First-principles data

We ran GGA-PBEsol on La2Mg5Si3 (P4mm) and found that its volume is 22 Å3/atom.
We ran PET-OMAD-S (machine-learned potential) on Be3Zn3Se4Te2 (P3m1) and found that its G_VRH is 31.63 GPa, its Hill-averaged Young's modulus is 81.07 GPa, its elastic constant C11 is 103.6 GPa, its elastic constant C12 is 39.00 GPa, its elastic constant C13 is 35.61 GPa and its elastic constant C33 is 131.2 GPa.
When K3Mn4F12 (Im-3m) is calculated with r2SCAN+U, the magnetisation μ0M is 0.80 T and the spin polarisation P(EF) is 100 %.
When Y2FeCo3 (R-3m) is calculated with PBEsol+DMFT, the largest local d moment surviving at long times in the paramagnet is 1.639 μB and the highest instantaneous on-site magnetic moment of the d electrons is 2.263 μB.
We ran r2SCAN+rVV10 on LuMg (110) deposited on NaMgF3 (010) (remark: this method failed a lab check: work of separation) and found that its W_sep is 0.898 J m⁻².
We ran r2SCAN+rVV10 on Zn3ZrS5 (C2/m) and found that its density is 3.96 g/cc, its formation energy ΔEcp relative to the most competing phases is 100 meV/atom and its cohesive energy is 4.08 eV atom⁻¹.
We ran r²SCAN on hexagonal C40 titanium disilicide (+1.5% uniaxial strain along [1-100]) and found that its a-axis length is 4.756 Å, its c lattice constant is 6.553 Å, its density is 4.072 g/cc, its average nearest-neighbor distance is 2.565 Å, its minimum first-shell coordination distance d_min of Ti is 2.585 Å and its largest Ti–ligand distance in the first coordination shell is 2.801 Å. Measurements on TiSi2 (P6422) find a = 4.71, c = 6.53 Å (film, convergent-beam electron diffraction with pattern matching). Measurements on unstrained TiSi2 (orthorhombic, Fddd) find a density of 4 g/cm³.
When Ni2In-type MnFeGe is calculated with r²SCAN, the ρλ figure of merit along the worst transport axis is 11.5 ×10⁻¹⁶ Ω m² and the spin polarization P of the electric current is 50 %.